First-principles data

PBE run on BaSr2TiWO8 (R3m) finished: calculated E_gap = 3.49 eV
r2SCAN run on InAuCuSb (P3m1) (remark: without LO-TO splitting) finished: maximum zone-center phonon frequency (no LO-TO splitting) = 200 cm⁻¹
r2SCAN run on MgNi (Pm-3m), no spin finished: calculated E_gap = 0.00 eV
MACE-MPA-0 (machine-learned potential) run on beta-Sn (I41/amd), at 3 GPa finished: cell volume per atom = 26.8 Å3/atom [lab value: Sn (I41/amd) at ambient pressure: volume 27.05 Å³/atom (diffraction)]
r²SCAN+U run on MnScO3 (P21/c) finished: ΔEf = -2.95 eV per atom
PET-OMAD, harmonic (on a structure that the potential relaxed and DFT didn't) run on CsInGeTe4 (C2), element: In finished: MLIP-predicted lowest ω_opt(Γ) (< 0 if imaginary) = -12 cm⁻¹, highest zone-centre mode wavenumber from an ML force field neglecting LO/TO splitting = 226 cm⁻¹, phonon ω_min over cell-doubling q (ML potential, < 0 if imaginary) = -18 cm⁻¹, MLIP minimum phonon frequency ω_min (negative if imaginary, otherwise 0) = -18 cm⁻¹, MLIP maximum phonon frequency = 230 cm⁻¹
HSEsol run on dialuminum triselenide (Al2Se3) (P1) finished: calculated E_gap = 3.01 eV [lab value: Al2Se3 (α): band gap 3.1 eV]
PET-OMAD-S (machine-learned potential) run on LiIr (P-6m2) (remark: without LO-TO splitting) finished: maximum zone-center phonon frequency (no LO-TO splitting) = 452 cm⁻¹